Calculated properties

Within DFT (r2SCAN), Ti<sub>2</sub>Zr<sub>2</sub>HfO<sub>10</sub> (space group R3m, #160) (under 10 GPa pressure) is found to have a volume per atom of 9.9 Å3/atom.
Within DFT (r2SCAN), Rb2Sr(SeO4)2 (space group R-3m) is found to have a volume per atom of 16.2 Å3/atom.
CaSb<sub>2</sub> (space group C2/m, #12) was studied in r²SCAN+rVV10, where its volume per atom equals 30.7 Å3/atom.
Within PET-MAD-S 1.6 (machine-learned potential), CdMgS2 (space group I-42d) is found to have a volume per atom of 23.9 Å3/atom.
Within r²SCAN+rVV10, PdSe6Br2 (space group P-1) is found to have a volume per atom of 26.8 Å3/atom.
Within r²SCAN+U, CsNa2PuCl6 (space group R3) is found to have a volume per atom of 30.3 Å3/atom.
Within DFT (r2SCAN), Rb6CaF8 (space group Fm-3m) is found to have a volume per atom of 23.0 Å3/atom.
Within DFT (r2SCAN), Sr3Zn3Ga2 (space group Cmcm) is found to have a volume per atom of 25.4 Å3/atom.
MoAs (space group P-6m2, #187) was studied in PET-OMAD-S (machine-learned potential), where its volume per atom equals 15.7 Å3/atom.
LaTaAs2 (space group R-3m) was studied in hybrid DFT (HSE06), where its volume per atom equals 22.3 Å3/atom.
Within DFT (r2SCAN), InAg (space group P2<sub>1</sub>/m, #11) is found to have a volume per atom of 20.9 Å3/atom.
Au<sub>2</sub>ScInSi<sub>2</sub> (space group P-6m2, #187) was studied in hybrid DFT (HSE06), where its volume per atom equals 18.2 Å3/atom.
Al3Mo8N16 (space group P63/mmc) was studied in DFT (r2SCAN), where its volume per atom equals 9.5 Å3/atom.
Measurements on Sr2Ta2O7 (Cmc21) find a volume of 13.84 Å³/atom (diffraction). Within DFT (r2SCAN), Sr2Ta2O7 (space group Cmcm) is found to have a volume per atom of 14.0 Å3/atom.
Within hybrid DFT (HSE06), VFeSc<sub>2</sub>O<sub>6</sub> (space group R3, #146) ((0001) plane strained biaxially by -2.4%) is found to have a volume per atom of 10.6 Å3/atom.
RaN (space group C2/m) was studied in r²SCAN+rVV10, where its volume per atom equals 26.3 Å3/atom.